Calculated properties

Ba7Nb4MoO20 (P3m1, no. 156) by HSE => calculated minimum direct energy gap 4.05 eV, calculated band gap with SOC 4.01 eV
BaBiCuTe3 (P2_1/m, no. 11) by HSE => calculated minimum direct energy gap 1.28 eV, calculated band gap with SOC 0.46 eV, calculated SOC-corrected minimum direct gap 0.49 eV
zeta-vanadium pentoxide by HSE => calculated minimum direct energy gap 3.25 eV, calculated band gap with SOC 2.84 eV; vs observed: V2O5 (Pmmn): smallest direct gap 2.3 eV (powder, diffuse reflectance), band gap 2.2 eV
Al2HfO5 (Cmcm, no. 63) by HSE => calculated minimum direct energy gap 6.84 eV, calculated band gap with SOC 6.84 eV, calculated density 5.87 g/cm3, formation energy with respect to competing phases 85 meV/atom
hexagonal zinc selenide by HSE => calculated minimum direct energy gap 2.46 eV; vs observed: band gap 2.8 eV (wurtzite, 0 K, direct)
Cs2Cd2S3 (C2/m, no. 12) by r2SCAN+rVV10 => calculated minimum direct energy gap 1.85 eV
LiPN2 (I-42d, no. 122) by HSE06+D3 => calculated minimum direct energy gap 5.97 eV, calculated density 3.07 g/cm3, formation energy with respect to competing phases -227 meV/atom
rock-salt yttrium nitride by HSE => calculated minimum direct energy gap 1.54 eV, calculated density 5.87 g/cm3, formation energy with respect to competing phases -306 meV/atom; vs observed: smallest direct gap 1.45 eV (powder, optical absorption edge), density 5.87 g/cm³ (cubic)
SrLa2HfO6 (R3, no. 146) by HSE => calculated minimum direct energy gap 5.97 eV, calculated band gap with SOC 5.66 eV, calculated SOC-corrected minimum direct gap 5.96 eV
tetraindium triselenide (In4Se3) (Pnnm, no. 58) by r2SCAN+D3 => calculated minimum direct energy gap 0.45 eV; vs observed: band gap 0.64 eV (orthorhombic, direct)
LiUN2 (I4_1/amd, no. 141) by HSE => calculated minimum direct energy gap 2.57 eV
C13H13ClN2O (P-1) by HSE => calculated minimum direct energy gap 2.54 eV, calculated band gap with SOC 2.45 eV
strontium metavanadate (SrV2O6) (Pbcn, no. 60) by HSE => calculated minimum direct energy gap 3.53 eV
Ba3SiBr2 (Immm, no. 71) by HSE => calculated minimum direct energy gap 0.27 eV, calculated band gap with SOC 0.21 eV, calculated SOC-corrected minimum direct gap 0.27 eV
Rb3LiNp2Se6 (C2/m, no. 12) by HSE => calculated minimum direct energy gap 2.30 eV
CaRh2O4 (Fd-3m, no. 227) by r²SCAN => calculated minimum direct energy gap 1.81 eV